Computed values

Task: estimate the DFT (r2SCAN) result for Ir₅Ru (space group P4/mmm, No. 123).
Answer: D(E) averaged from about 0.2 eV below to about 0.2 eV above EF 0.899 states/eV per atom, ħω_p (directional average) 9.501 eV, ωp (basal plane) 9.897 eV, intraband plasma energy for polarisation parallel to the c axis 8.654 eV, ρ0λ averaged over transport directions 4.394 10⁻¹⁶ Ω m² and ρλ perpendicular to the c-axis 4.028 10⁻¹⁶ Ω m²

Q: What does DFT (r2SCAN) give for Sc₃Mg₂Co (space group Cmmm, No. 65)?
A: The d ln μ/d ln V of the magnetic moment μ is 2.38 and the incompressibility K is 50.3 GPa.

Q: What does DFT (r2SCAN) give for TiV₄Mo (space group P2₁/m, No. 11)?
A: The V/N is 14.6 Å3/atom.

Task: estimate the r2SCAN+rVV10 result for I-4 ZnGa2Se4(100) on P4mm BaTiO3(100).
Answer: work of separation (WoS) 0.286 J m-2, shortest interatomic distance across the interface 2.82 Å and interface dipole (ID) -0.642 eV

Task: estimate the SevenNet-0 (machine-learned potential) result for La5In (space group P4/mmm) (remark: doubtful: it relaxed to a cell whose proportions differ from the given one's by over 8%).
Answer: lowest q = 0 optical phonon frequency ν_opt (minus sign if imaginary) 19.88 cm^-1

Task: estimate the r2SCAN+rVV10 result for NbMoSeTe₃ (space group P-6m2, No. 187) (-0.75% uniaxial strain along [1-100]).
Answer: cell parameter a 3.541 Å, c lattice constant 27.53 Å, crystallographic density Dx 7.190 g/cm3, average nearest-neighbour interatomic distance 2.708 Å, min. Nb–1NN distance 2.617 Å and longest Nb bond length in the first coordination shell 2.781 Å

Q: What does r2SCAN+rVV10 shifted to the HSE06 gap give for Ag₂OsCl₄F₂ (space group C2/m, No. 12)?
A: The calculated absorption onset relative to the band gap is 0.27 eV, the threshold energy for direct absorption of 10 per micrometer is 2.90 eV, the α_dir(589 nm) is 0.00 per μm and the theoretical maximum power conversion efficiency of a 0.5 μm thick solar cell from direct absorption is 7.8 %.

Task: estimate the r2SCAN+rVV10 result for C₁₁H₁₆N₂O₄S (space group P2₁, No. 4).
Answer: hole effective mass along the b axis 2.7 m₀ and hole effective mass at 2° from the a axis 15 m₀

Q: What does DFT (r2SCAN) give for ScIn4 (space group I4/m)?
A: The C_abs/V of a small sphere in water (400–700 nm) is 9.5 μm²/μm³ and the C_abs/V of a small sphere in water (700–1350 nm) is 3.1 μm²/μm³.

Q: What does r2SCAN+rVV10 shifted to the HSE06 gap give for BaSrAg2Sb2 (space group P-3m1)?
A: The refractive index for 589 nm light polarised normal to the c axis is 4.83 and the refractive index for 589 nm light polarised parallel to the c-axis is 4.17.

Q: What does r2SCAN+U give for KMnF3 (space group I4/mcm)?
A: The magnitude of e²qQ/h at the Mn site is 1.97 MHz and the highest nuclear quadrupole resonance frequency of manganese is 0.592 MHz.

Task: estimate the PET-OMat-S (machine-learned potential) result for IrNiSi₂ (space group Pmn2₁, No. 31) (remark: without LO-TO splitting).
Answer: highest Γ-point phonon frequency 456 cm^-1

Task: estimate the DFT (r2SCAN) result for HfCrP (space group Pnma, No. 62).
Answer: bare plasma frequency ωpl 1.48 eV, rms Fermi velocity ⟨v_F²⟩^(1/2) 2.23 ×10⁵ m/s, ρ·λ 53.3 ×10⁻¹⁶ Ω m², minimum plasma frequency 1.39 eV, maximum Drude plasma frequency 1.62 eV and product of bulk resistivity and mean free path (ρ0λ) along the optimal axis 45.7 ×10⁻¹⁶ Ω m²

Task: estimate the DFT (r2SCAN) result for Cd3HgTe4 (space group R3m).
Answer: lowest q = 0 optical phonon frequency ν_opt (minus sign if imaginary) 19.65 cm^-1

Task: estimate the mTASK result for Zr2TiPd2Ni2As4 (space group Pm).
Answer: R(589 nm) 51.93 %, real refractive index (589 nm) 3.613, extinction coefficient k at 589 nm 2.964, real refractive index (193 nm) 1.909 and extinction coefficient k at 193 nm 1.932

Q: What does HSE06+D3 give for rhombohedral ZnIn₂S₄?
A: The calculated smallest valence-to-conduction band gap at the same k-point is 1.237 eV.
As measured, it has a band gap of 2.86 eV (single crystal, optical absorption at room temperature).

Task: estimate the DFT (r2SCAN) result for PbZn₃S₄ (space group P-43m, No. 215).
Answer: V/N 23.1 Å3/atom

Q: What does DFT (r2SCAN) give for Cu₇Ag₂Au₂ (space group P-1, No. 2)?
A: The average volume of copper atoms by Bader partitioning is 12.0 Å3, the average volume of silver atoms by Bader partitioning is 16.3 Å3 and the average volume of gold atoms by Bader partitioning is 19.3 Å3.

Q: What does PET-MAD-S 1.6 (machine-learned potential) give for Sr₂Hg₄AlInSi₂ (space group C2, No. 5)?
A: The lowest q = 0 optical phonon frequency ν_opt (minus sign if imaginary) is 21.18 cm^-1.

Q: What does r2SCAN+rVV10 with HSE06 band edges give for a Sb-for-Te substitution (Sb_Te) in In₂TeSe₄ (space group I4/m, No. 87)?
A: The charge-state transition level (+/0) referenced to the VBM is 1.06 eV, the charge-state transition level (+/0) under the CBM is 0.99 eV, the charge-state transition level (0/-) referenced to the VBM is 1.71 eV and the charge-state transition level (0/-) under the CBM is 0.34 eV.

Task: estimate the r2SCAN+U result for NaMn₆(P₃O₁₀)(P₂O₇)₂ (space group P2₁/m, No. 11).
Answer: d ln μ/d ln V of the magnetic moment μ 0.05 and incompressibility K 91.5 GPa

Task: estimate the MACE-MPA-0 (machine-learned potential) result for a Zn-for-Mg substitution (Zn_Mg) (site 4 of 5) in ordered Mg₃In₀.₇₅Ga₀.₂₅ (space group P4/mmm, No. 123) (1 in 48).
Answer: substitutional energy 0.12 eV

Task: estimate the hybrid DFT (HSE06) result for CsRb2InBr3Cl (space group Pm).
Answer: conduction-band effective mass 0.68 m₀

Q: What does hybrid DFT (HSE06) give for ordered Ta₀.₅Nb₀.₅W (space group Pmmm, No. 47) (+3% biaxial strain in the (001) plane)?
A: The D(E) averaged from about 0.2 eV below to about 0.2 eV above EF is 0.553 states/eV per atom and the Fermi velocity averaged over the Fermi surface is 7.978 10⁵ m/s.